Simulation summary

r2SCAN+U predicts that MgMn4O8 (P-1) has a ⟨q_Bader⟩(Mg) of 1.77 e, a ⟨q_Bader⟩(Mn) of 1.90 e and a ⟨q_Bader⟩(O) of -1.17 e.
r²SCAN gives Al₆MoTi (P4/mmm, tetragonal) an unscreened free-electron (Drude) plasma energy of 1.97 eV, a position of the lowest plasmon resonance of 17.66 eV, a solar energy absorption of an opaque layer of 47 %, a fraction of daylight transmitted by a 10-nm-thick film of 20 %, a spectral width of the hyperbolic regime of 0.00 eV and an average interband ε₂ between 800 and 2500 nm of 21.
WC predicts that Mn2PtNi9 (P-3m1) has a net magnetization of 1.05 μB/atom.
SCAN gives Nb₄B₂SnGe (P-6m2, hexagonal) an enthalpy of formation of -0.53 eV per atom.
r²SCAN gives ZrBaO₃ (I4/mcm, tetragonal) (+3% biaxial strain in the (001) plane) (remark: doubtful) an E_strain of 26.81 meV/atom and an average in-plane stress (tensile positive) of 9.119 GPa.
r²SCAN predicts that Zr substituting for Nb in ScGeNbO6 (P42nm) (1 in 4) has an a of 4.668 angstrom, a unit-cell parameter c of 9.190 angstrom, a mean distance between the dopant and its 6 nearest neighbours of 2.087 angstrom and a ΔV/V (per-atom volumes) of 1.227 %.
r²SCAN gives Ti₂Zr₂C₃ (C2/m, monoclinic) a volume per atom of 13.4 Å^3/atom.
HSE06 predicts that Li₃Pr₂B₃O₉ (P2₁/c, monoclinic) (remark: 4f levels left out) has a theoretical min. direct gap of 6.43 eV.
r2SCAN+rVV10 with HSE06 band edges gives Pt₃Sn (111) in contact with TiO₂ (101) (rutile structure) an Ec − EF at the interface of 0.54 eV.
r2SCAN+rVV10 gives CsCl-type TbMg (110)/cubic LaAlO₃ (110) a d_min (film–substrate) of 2.11 angstrom and an interface dipole (ID) of 0.84 eV.
r²SCAN gives NiZr₂Ge₂ (C2/m, monoclinic) an enthalpy of formation of -0.84 eV per atom.
r2SCAN + SOC gives holes in Bi4SeS5 (C2/m) (remark: The undoped crystal's own electrons and holes change the coefficient by 10 μV/K or more up to 10¹⁸ per cm³ at 300 K, up to 10²⁰ at 600 K and up to 10²⁰ at 900 K, and the second set's often at heavier doping and lower temperature too. Those values, of which some even have their sign reversed, hang on the gap, and on giving electrons and holes the same relaxation time. r2SCAN usually makes a gap too narrow. HSE06 gives these bands a gap of 0.44 eV) a Seebeck coefficient at 300 K and a carrier concentration of 1e+18 cm⁻³ of 290 μV/K, a Seebeck coefficient at 300 K and a carrier concentration of 1e+19 cm⁻³ of 379 μV/K, a Seebeck coefficient at 300 K and a carrier concentration of 1e+20 cm⁻³ of 207 μV/K and a Seebeck coefficient at 300 K and a carrier concentration of 1e+21 cm⁻³ of 99 μV/K.
r²SCAN predicts that Cu₃YSe₃ (R-3, rhombohedral) has a 4d orbital population per Y atom (occupied states) of 2.0, a 3d orbital population per Cu atom (occupied states) of 9.8, a centre of gravity of the occupied Cu 3d states with respect to the top of the valence band of -2.33 eV, a 4p orbital population per Se atom (occupied states) of 4.8 and a centre of gravity of the occupied Se 4p states with respect to the top of the valence band of -4.01 eV.
HSE06 gives SnSe (P2₁/m, monoclinic) a theoretical electronic band gap of 0.59 eV. Experimentally, SnSe (Pnma) has a band gap of 0.92 eV (single crystal, grown by chemical vapour transport).
HSE06 predicts that Cl substituting for O in minrecordite (CaZnC₂O₆) (remark: further charges may be stable) has an E(-/+) - E_VBM of 4.14 eV and an E_CBM - E(-/+) of 2.04 eV.
r2SCAN + SOC predicts that holes in Mg₇SiN₆ (Ibam, orthorhombic) has a Seebeck coefficient at 900 K and a carrier concentration of 1e+18 cm⁻³ of 756 μV/K, a Seebeck coefficient at 900 K and a carrier concentration of 1e+19 cm⁻³ of 558 μV/K, a Seebeck coefficient at 900 K and a carrier concentration of 1e+20 cm⁻³ of 363 μV/K and a Seebeck coefficient at 900 K and a carrier concentration of 1e+21 cm⁻³ of 189 μV/K.
r2SCAN+rVV10 with HSE06 band edges predicts that tetragonal ZnGeAs₂ (110) on top of tetragonal InGaAs₂ (112) [zincblende (110)], coincidence cell 2 (remark: not checked against measurements) has an Ev(ZnGeAs₂) - Ev(InGaAs₂) of 0.01 eV and an Ec(ZnGeAs₂) - Ec(InGaAs₂) of 0.47 eV.
r2SCAN+rVV10 gives SnS (Ama2, orthorhombic) an enthalpy of formation of -0.50 eV per atom. When SnS (Pnma) is measured, the formation enthalpy is -0.52 eV per atom.
r²SCAN predicts that Cu2ZnO3 (Pmmn) has an elastic modulus c44 of 26.0 GPa, an elastic modulus c55 of 50.9 GPa and an elastic modulus c66 of 83.4 GPa.
r²SCAN predicts that the (110) surface of Ga₄CaBaO₈ (Imm2, orthorhombic) (top layer a half layer of Ba, then GaO, from the bulk band edges) has a CBM depth below vacuum of 2.84 eV.
r²SCAN predicts that Cu₄O₃ (I4₁/amd, tetragonal) has a volume per atom of 11.8 Å^3/atom. Measurements on it find a volume of 12.09 Å³/atom (diffraction).
r2SCAN+rVV10 predicts that La₆Ge₂Se₃S (C2/m, monoclinic) has an ε1 at 633 nm of 3.6 and an ε″(633 nm) of 7.0.
r²SCAN predicts that MnTaSc₂ (Imm2, orthorhombic) has a bulk modulus B0 of 107 GPa.
r²SCAN gives γ′-AlPt₃ (-1% biaxial strain in the (111) plane) a volume per atom of 14.6 Å^3/atom.